First-principles data

With MACE-MPA-0 (machine-learned potential), we obtain for RuGe in P6/mmm a cell volume per atom of 16.7 Å3/atom.

Calculations on Ba4Sb2O in I4mm with r²SCAN+rVV10 yield a rigidity modulus of 21.1 GPa, a modulus of elasticity of 53.1 GPa, a Poisson's ratio ν of 0.26, a theoretical density of 5.33 g/cm³, a modulus of hydrostatic compression of 36.7 GPa and a universal anisotropy of 0.13.

Calculations on cubic cobalt monosilicide (100)/orthorhombic bismuth trifluoride (010) with r²SCAN+rVV10 (remark: this method failed a lab check: work of separation) yield a separation work of 0.828 J/m^2.

With DD-RSH-CAM, we obtain for chalcopyrite GaCuS2 in I-42d a calculated fundamental gap at the DD-RSH-CAM level of 2.80 eV. Measurements on it find a band gap of 2.43 eV (chalcopyrite).

With r2SCAN, we obtain for Ga6Mn2Ti3 in Pmmn a magnetic moment per atom of 0.00 μ_B/atom.

Calculations on tetragonal Hf3Ge(100)/tetragonal niobium phosphide (001) with r²SCAN+rVV10 yield a shortest distance across the interface of 2.62 angstrom.

Calculations on Pr3Si2O7Cl3 in P21 with HSE06 (remark: 4f levels left out) yield a calculated energy gap of 6.34 eV.

Calculations on La2Rh2GeSi in P4mm with r2SCAN yield a cell volume per atom of 21.7 Å3/atom.